Simulation summary

crystal, symmetry, system, functional, remark, result, experimental value
Sr2DyNbO6, P21/c, "Eu on Dy's site, in the growth that favours it most", r2SCAN with HSE06 band edges, -, formation energy with Fermi level at valence band top (charge +2) -2.19 eV; formation energy with Fermi level at valence band top (charge +1) -1.35 eV; formation energy with Fermi level at valence band top (charge 0) -0.05 eV; formation energy with Fermi level at valence band top (charge -1) 3.65 eV, -
Rh6Pt, "C2/m, No. 12", -, DFT (r2SCAN), -, bulk modulus 281 GPa, -
Y6Ag5Sb, "Immm, No. 71", -, DFT (r2SCAN), -, colour CIELAB (L*) 72; colour CIELAB (a*) 3; colour CIELAB (b*) 7; colour CIELAB (C*) 7, -
Hf2NbAg, "P4/mmm, No. 123", -, DFT (r2SCAN), -, mean Bader basin volume (Hf) 17.3 Å³; mean Bader basin volume (Nb) 21.1 Å³; mean Bader basin volume (Ag) 23.3 Å³, -
ilmenite-type lithium metaarsenate, "R-3, No. 148", -, DFT (r2SCAN), -, volume 9.5 Å³ per atom, volume 9.48 Å³/atom (diffraction)
Cu2ZnAl, "P4/mmm, No. 123", -, DFT (r2SCAN), -, plasma frequency 8.13 eV; rms Fermi velocity 13.5 ×10⁵ m/s; resistivity times mean free path 10.2 ×10⁻¹⁶ Ω m²; lowest plasma frequency 8.05 eV; highest plasma frequency 8.17 eV; resistivity times mean free path along best axis 10.0 ×10⁻¹⁶ Ω m², -
Ca5Rh3, "P6_3/mcm, No. 193", -, DFT (r2SCAN), -, field gradient Vzz (Rh) -6.45 ×10²¹ V/m²; field gradient's asymmetry (Rh) 0.53, -
Er2MgGe2, P4/mbm, holes, r2SCAN + SOC, "The undoped crystal's own electrons and holes change the coefficient by 10 μV/K or more up to 10²¹ per cm³ at 300 K, up to 10²¹ at 600 K and up to 10²¹ at 900 K, and the second set's often at heavier doping and lower temperature too. Those values hang on the overlap, and on giving electrons and holes the same relaxation time. r2SCAN can close a real gap. In the DFT code and without spin-orbit coupling, HSE06 gives these bands no gap", Seebeck coefficient at 300 K (doping 1e+18 per cm³) 2 μV/K; Seebeck coefficient at 300 K (doping 1e+19 per cm³) 2 μV/K; Seebeck coefficient at 300 K (doping 1e+20 per cm³) 2 μV/K; Seebeck coefficient at 300 K (doping 1e+21 per cm³) 2 μV/K, -